{"formula": "NbLaCaBaO₆", "sg": "Cm, No. 8", "xc": "DD-RSH-CAM", "calculated bandgap [eV]": 6.15}
{"formula": "TaTi₃C₃", "sg": "Cmcm, No. 63", "xc": "hybrid DFT (HSE06)", "calculated bandgap [eV]": 0.00}
{"formula": "MgCd2HgTe4", "sg": "P-42m", "case": "at 3 GPa", "xc": "r2SCAN+D3(BJ)", "calculated bandgap [eV]": 1.30}
{"formula": "GaIn₂Cu₃Se₆", "sg": "C2, No. 5", "xc": "hybrid DFT (HSE06)", "calculated bandgap [eV]": 0.95}
{"formula": "Fe₂TiSi", "sg": "Fm-3m, No. 225", "case": "on the lattice of TiFe2Ge", "xc": "SCAN", "calculated bandgap [eV]": 0.89, "expt.": "Fe2TiSi (full Heusler L2_1, Fm-3m): band gap = 0.4 eV (film, 300 K, optical absorption)"}
{"formula": "Sc₃FeO₆", "sg": "Ia-3, No. 206", "xc": "hybrid DFT (HSE06)", "calculated bandgap [eV]": 3.84}
{"formula": "half-Heusler PtYSb", "xc": "r2SCAN+rVV10", "calculated bandgap [eV]": 0.55, "expt.": "band gap = 0.16 eV (high-temperature resistivity)"}
{"formula": "Sn₅Bi₂S₈", "sg": "P-3m1, No. 164", "xc": "hybrid DFT (HSE06)", "calculated bandgap [eV]": 0.19}
{"formula": "PaPd₂Ba₃O₉", "sg": "P-3m1, No. 164", "xc": "DFT (r2SCAN)", "calculated bandgap [eV]": 0.00}
{"formula": "Ti₂AcNaO₆", "sg": "Imm2, No. 44", "xc": "hybrid DFT (HSE06)", "calculated bandgap [eV]": 3.48}
{"formula": "CuYOTe", "sg": "P4/nmm, No. 129", "xc": "hybrid DFT (HSE06)", "calculated bandgap [eV]": 2.14}
{"formula": "V₂RbSbO₈", "sg": "C2/m, No. 12", "xc": "hybrid DFT (HSE06)", "calculated bandgap [eV]": 4.36}
{"formula": "Pt₂CuNi₃", "sg": "C2/m, No. 12", "xc": "DFT (r2SCAN)", "calculated bandgap [eV]": 0.00}
{"formula": "In₂MoSbO₈", "sg": "Cmmm, No. 65", "xc": "DFT-PBEsol", "calculated bandgap [eV]": 0.00}
{"formula": "CuSiAsTe", "sg": "R3m", "xc": "MN12-SX", "calculated bandgap [eV]": 0.00}
{"formula": "Cu5AgAl6Si11P20Se4", "sg": "P1", "xc": "hybrid DFT (HSE06)", "calculated bandgap [eV]": 2.01}